DFT results

PBEsol gives hexagonal AlMo₃C₂ (P6₃/mmc) (lattice parameters set to Mo₃GaC₂ values) an elastic stiffness constant C33 of 387.4 GPa, an elastic stiffness constant C44 of 133.4 GPa, a Poisson's ratio (Voigt–Reuss–Hill average) of 0.290, a longitudinal sound speed in the polycrystalline material of 7.162 km s⁻¹, a transverse acoustic velocity vT in polycrystalline form of 3.893 km s⁻¹ and an elastic-constant Debye temperature TD of 562.4 K.

r2SCAN shifted to the HSE06 gap predicts that mullite-type Al₅O₉B has a zero-frequency electronic refractive index of 1.58, an ion-clamped dielectric constant of 2.49, a refractive index at 589 nm of 1.59, a birefringence in the long-wavelength limit of 0.014, a birefringence Δn at 589 nm of 0.014 and a constringence of 82.

r2SCAN with spin–orbit coupling predicts that Cr2NiPt6 (Fmmm) has a local orbital moment on Cr for spin quantisation along the c axis of 0.107 μ_B.

HSE06 gives tetragonal PbSnZnBeP₄ (I4̄) an enthalpy of formation of -0.17 eV/atom.

ensemble Monte Carlo (on r2SCAN's valleys corrected by HSE06) predicts that monoclinic Hg₂CaTe₃ (Cc) has a drop in electron drift velocity from its peak to its value at twice the peak field of 28 %, an electron peak velocity v_peak of 1.09 10⁷ cm/s, a field E at which electron vd reaches 90% of v_max of 15 kV/cm, an electron mobility parallel to the electric field (Monte Carlo) of 730 cm²/Vs, a field strength at which the electron drift velocity vd peaks of 19 kV/cm and an average electron energy at 100 kV/cm of 0.813 eV.

r2SCAN+rVV10 predicts that C10H20N4O3 (P-1) has a mean atomic volume of 7.9 Å^3/atom.

r²SCAN gives tetragonal Al₇MgBa₂ (P4̄m2) a modulus of rigidity (G) of 38.7 GPa, a modulus of elasticity of 92.8 GPa, a Poisson ratio (ν) of 0.20, a mass per unit volume of 3.33 g cm⁻³, a bulk modulus of 50.9 GPa and an elastic anisotropy index Aᵁ of 0.14.

r²SCAN gives monoclinic SnPt₆Ba₂P (C2/m) an electronic DOS at the Fermi energy of 0.32 per eV per atom.

HSE06 predicts that Si on B's site in NaBH4 (P42/nmc) (remark: further charges may be stable) has a trap level Et − Ev (+/−) of 5.19 eV and a trap depth Ec − Et (+/−) of 2.43 eV.

r²SCAN gives monoclinic zirconyl sulfate (ZrO(SO₄)) (C2/c) a me* of 3.00 m0.

r2SCAN+rVV10 gives P6̄m2 WC(101̄0) deposited on Fm3̄m NaI(100) (remark: this method failed a lab check: work of separation) an ideal work of separation of 0.32 J m-2.

r²SCAN gives AuSnIrSe3 (Cmcm) a tin electric field gradient (Vzz) of -14.6 ×10²¹ V/m² and an asymmetry parameter of the electric field gradient at Sn of 0.53.

HSE06+D3 gives orthorhombic silicon disulfide (under uniaxial strain of -1.5% in the [100] direction) a cell length a of 5.482 Å, a unit-cell parameter b of 10.26 Å, a lattice constant c of 5.534 Å, a mass per unit volume of 1.967 g cm⁻³, an average nearest-neighbor distance of 2.125 Å and a shortest S–neighbor distance in the first coordination shell of 2.125 Å. Experimentally, SiS2 (Ibam) has a = 5.564 Å (structure determination, on the paper's own axes). Experimentally, unstrained SiS2 (Ibam) has a density of 2020 kg/m³ (298 K).

r2SCAN+rVV10 gives monoclinic PuY₂Tl₃S₆ (C2/m) a modulus of the Pu atomic spin moment with SO coupling of 4.52 μ_B.

r2SCAN with HSE06 band edges predicts that a vacant yttrium site in monoclinic Y₇LaO₁₂ (C2/c) (4e site (0, 0.72, 0.25)) (remark: further charges may be stable) has an unpaired-spin count for q = +3 of 0.00, an unpaired-spin count for q = +2 of 1, an unpaired-spin count for q = +1 of 0.00, an unpaired-spin count for q = 0 of 1, an unpaired-spin count for q = -2 of 1 and an unpaired-spin count for q = -3 of 0.00.

r2SCAN+rVV10 predicts that a-Se₄₄S₃₁Sb₂₅ (remark: a learned potential made the glass; this method failed its lab check; its conductivities tend to be low) has a thermal conductivity (Allen-Feldman, 100 K) of 0.135 W/mK, a thermal conductivity (Allen-Feldman, 150 K) of 0.142 W/mK, a thermal conductivity (Allen-Feldman, 200 K) of 0.145 W/mK, a thermal conductivity (Allen-Feldman, 250 K) of 0.146 W/mK, a thermal conductivity (Allen-Feldman, 400 K) of 0.148 W/mK and a thermal conductivity (Allen-Feldman, 500 K) of 0.148 W/mK.